Calculated properties

At the PET-OMAD-S (machine-learned potential) level, CoRuAl2 (P4/mmm) shows a cell volume per atom of 12 Å3/atom. According to r2SCAN, LuCsO2 (R-3m, #166) has a cell volume per atom of 18 Å3/atom. According to r2SCAN+rVV10, Be2TiN2 (P-3m1) has a cell volume per atom of 8 Å3/atom. According to PBE, AuSrGe (Imm2, #44) has a cell volume per atom of 24 Å3/atom. According to PBEsol, ordered Hf0.5Zr0.5NiSn (P-4m2, #115) has a cell volume per atom of 18 Å3/atom. At the LDA level, RhAl3 (P-6m2) shows a cell volume per atom of 15 Å3/atom. According to r2SCAN, tetragonal ZrOS (P4/nmm, #129) has a cell volume per atom of 14 Å3/atom. In the lab, ZrOS (P213) shows a volume of 15.40 Å³/atom (diffraction). At the r2SCAN level, WSc3C4 (Immm, #71) shows a cell volume per atom of 12 Å3/atom. According to r2SCAN+rVV10, La2SI (R-3m, #166) has a cell volume per atom of 30 Å3/atom. At the AM05 level, NbMo3 (Cmmm) shows a cell volume per atom of 16 Å3/atom. At the rev-vdW-DF2 level, CaSi2H4I2 (P3m1, #156) shows a cell volume per atom of 23 Å3/atom. At the PBE0 level, Cs2TlInF6 (Fm-3m) shows a cell volume per atom of 22 Å3/atom. According to LDA, antifluorite Na2S (Fm-3m) (-3% biaxial strain in the (110) plane) has a cell volume per atom of 21 Å3/atom. Measurements on unstrained Na2S (Fm-3m) find a volume of 23.39 Å³/atom (diffraction). According to r2SCAN, NH4La(SO4)2 (P21/m) has a cell volume per atom of 11 Å3/atom. According to LDA, B2 CsI has a cell volume per atom of 43 Å3/atom. In experiments on it, the volume is 47.62 Å³/atom (diffraction). At the r2SCAN level, Ac2YbS4 (I-42d, #122) shows a cell volume per atom of 25 Å3/atom. At the r2SCAN+U level, Mn2K3As2F13 (C2/m, #12) shows a cell volume per atom of 15 Å3/atom. According to r2SCAN, rock-salt KBr (Fm-3m) has a cell volume per atom of 36 Å3/atom. In experiments on it, the volume is 35.94 Å³/atom (diffraction). According to r2SCAN+rVV10, InBiGe3Te5 (R3m, #160) has a cell volume per atom of 29 Å3/atom. According to PW91, antiperovskite MgCNi3 has a cell volume per atom of 11 Å3/atom. According to PET-OMAD-S+D3(BJ) (machine-learned potential), wurtzite ZnO (P63mc) (+2% uniaxial strain along [0001]) has a cell volume per atom of 12 Å3/atom. When unstrained ZnO (P63mc) is measured, the volume is 11.90 Å³/atom (298 K, diffraction). According to PET-MAD-S 1.6 (machine-learned potential), Al3N2As (P3m1, #156) has a cell volume per atom of 14 Å3/atom. According to r2SCAN, MoTiSi4 (F222, #22) has a cell volume per atom of 14 Å3/atom. According to GFN1-xTB (tight binding), 6H-SiC (P63mc) (started as P63mc (form 1)) has a cell volume per atom of 11 Å3/atom. In the lab, it shows a volume of 10.36 Å³/atom (6-layer polytype, diffraction). At the r2SCAN+rVV10 level, SnNb6As (Pm-3, #200) shows a cell volume per atom of 18 Å3/atom. According to PET-OMAD-S (machine-learned potential), VCoSi (F-43m) has a cell volume per atom of 13 Å3/atom. When VCoSi (Pnma) is measured, the volume is 12.23 Å³/atom (293 K, diffraction). According to MS2, antifluorite Li2Se (Fm-3m, #225) (+2% biaxial strain in the (111) plane) has a cell volume per atom of 18 Å3/atom. In the lab, unstrained Li2Se (Fm-3m) shows a volume of 18.05 Å³/atom (diffraction). At the PBEsol level, NaCl-type BaSe (-1% biaxial strain in the (001) plane) shows a cell volume per atom of 35 Å3/atom. Measurements on unstrained BaSe (Fm-3m) find a volume of 35.94 Å³/atom (diffraction). According to r2SCAN, Co3Mn3Sb2 (R-3m, #166) has a cell volume per atom of 15 Å3/atom. According to r2SCAN+rVV10, kalsilite (KAlSiO4) (P63) has a cell volume per atom of 14 Å3/atom. Experimentally, KAlSiO4 (P63) has a volume of 14.32 Å³/atom (diffraction). At the PBE level, NiNb3B3 (Cmcm, #63) shows a cell volume per atom of 11 Å3/atom. According to GFN1-xTB (tight binding), wurtzite GaN (P63mc, #186) (-2% uniaxial strain along [0001]) has a cell volume per atom of 13 Å3/atom. Measurements on unstrained GaN (P63mc) find a volume of 11.52 Å³/atom (diffraction).